DFT results

CsLaFe12O20 (F23) by r²SCAN+U → atomic volume 15.3 Å3/atom
MgGeN2 (I-42d), -3.6% biaxial strain in the (110) plane by r2SCAN → atomic volume 11.2 Å3/atom
Ru$_{3}$PtY$_{2}$Ba$_{6}$O$_{18}$ (P3m1) by r2SCAN → atomic volume 14.7 Å3/atom
GaSBr7 (Pc) by r2SCAN → atomic volume 34.8 Å3/atom
Na6PO5Br (F-43m) by r2SCAN → atomic volume 15.8 Å3/atom
Ca2V3O8 (C2/m) by r²SCAN+U → atomic volume 12.0 Å3/atom
Ta-Sn compound Ta$_{3}$Sn (Pm-3n), +2% uniaxial strain along [111] by r2SCAN → atomic volume 18.7 Å3/atom; vs experimental value: unstrained Ta3Sn (Pm-3n): volume 18.36 Å³/atom (diffraction)
titanium tin oxide (TiSnO$_{4}$) (I-4m2), +4.5% biaxial strain in the (001) plane by PBEsol → atomic volume 13.2 Å3/atom
yttrium zinc molybdenum oxide (YZn$_{2}$MoO$_{6}$) (Pc) by r2SCAN → atomic volume 12.1 Å3/atom
lanthanum neodymium zirconium oxide (LaNdZr$_{2}$O$_{7}$) (Imma) by r2SCAN → atomic volume 14.2 Å3/atom
SnRb$_{2}$Cl$_{4}$I$_{2}$ (I4/mmm) by MACE-MPA-0 (machine-learned potential) → atomic volume 36.8 Å3/atom
MoTaSi$_{2}$C$_{4}$ (P3m1), P3m1 order with 30% unlike pairs by PET-MAD-S 1.6 (machine-learned potential) → atomic volume 11.9 Å3/atom
PtMnSeS$_{3}$ (Pm) by r²SCAN+rVV10 (remark: not the ground state) → atomic volume 19.5 Å3/atom
Au-Pd-Cu-Sn compound AuPd$_{2}$CuSn$_{2}$ (P3m1), -0.5% uniaxial strain along [1-100] by r2SCAN → atomic volume 17.1 Å3/atom
MgMn$_{2}$P$_{2}$O$_{8}$ (P1) by r²SCAN+U → atomic volume 12.7 Å3/atom
Al$_{2}$In$_{2}$PSb$_{3}$ (P3m1) by PBEsol → atomic volume 29.4 Å3/atom
VP$_{2}$O$_{6}$ (C2/c) by r²SCAN+U → atomic volume 11.7 Å3/atom
SnBa$_{6}$GeO$_{2}$ (Fm-3m) by MACE-MPA-0 (machine-learned potential) → atomic volume 32.3 Å3/atom
cesium gold bismuth antimonide (Cs$_{4}$Au$_{2}$BiSb) (Amm2) by PET-OMat-S (machine-learned potential) → atomic volume 45.3 Å3/atom
Sb$_{2}$Ge$_{2}$O$_{7}$ (C2/m), at 12 GPa by PBEsol → atomic volume 11.3 Å3/atom
Fe-Ir-In compound FeIr$_{5}$In$_{4}$ (P4/mmm) by r2SCAN → atomic volume 16.1 Å3/atom
GaS$_{0.5}$Te$_{0.5}$ (P6$_{3}$/mmc), chemically disordered alloy by r²SCAN+rVV10 → atomic volume 26.4 Å3/atom
francium sodium gallium chloride (Fr$_{2}$NaGaCl$_{6}$) (Fm-3m) by r²SCAN+rVV10 → atomic volume 27.6 Å3/atom
FrSO$_{3}$F (P2$_{1}$/c) by r2SCAN → atomic volume 19.8 Å3/atom